Simulation summary

LaZn5 (space group P6/mmm) | DFT (PBEsol) | lowest optical phonon at the zone centre (negative if imaginary): 84.44 cm⁻¹
L12 ScAl3 (space group Pm-3m), under biaxial strain of +2.4% in the (111) plane, other dimensions fixed | DFT (PBEsol) | resistivity times mean free path, ρλ (in the basal plane): 12.96 10⁻¹⁶ Ω m² | resistivity times mean free path, ρλ (along c): 13.25 10⁻¹⁶ Ω m² | energy relative to the unstrained cell: 12.92 meV/atom | mean in-plane stress, positive in tension: 4.807 GPa
Bi2O(SO4)2 (space group C2) | DFT (PBE) | volume: 17.0 Å³/atom; vs measured: Bi2O(SO4)2 (P-1): volume = 13.49 Å³/atom (diffraction)
Li3TlCl6 (space group R3) | r2SCAN meta-GGA | electronic permittivity: 3.47
Pt2Ga3 (space group P-3m1) | WC | volume: 16.4 Å³/atom; vs measured: volume = 15.95 Å³/atom (diffraction)
4H-SnS2 (space group P63mc), free-standing 2D crystal, number of layers: 1 | CHGNet 0.3.0+D3(BJ) (machine-learned potential) | cleavage energy: 0.36 J/m2
α-LiBi | r²SCAN, from the optical spectrum | plasma energy of the free electrons: 8.66 eV
c-BN | DFT (PBEsol) | Poisson's ratio (Hill average): 0.122 | Vickers hardness (empirical estimate): 58.87 GPa | longitudinal speed of sound in a polycrystal: 16.06 km/s | transverse speed of sound in a polycrystal: 10.54 km/s | elastic Debye temperature: 1905 K; vs measured: Poisson's ratio = 0.15 (cubic), Vickers hardness = 5000 kgf/mm² (cubic, rounded value), longitudinal speed of sound = 16420 m/s (zincblende, orientational average, from measured elastic moduli), transverse speed of sound = 11200 m/s (zinc blende, orientational average, inelastic X-ray scattering), Debye temperature = 1700 K (zincblende, derived from infrared spectrum, infrared spectroscopy)